{"formula": "In0.33Ga0.67N (P63mc, in the basal plane, 300 K)", "source": "experimental", "electron mass [m_e]": 0.205}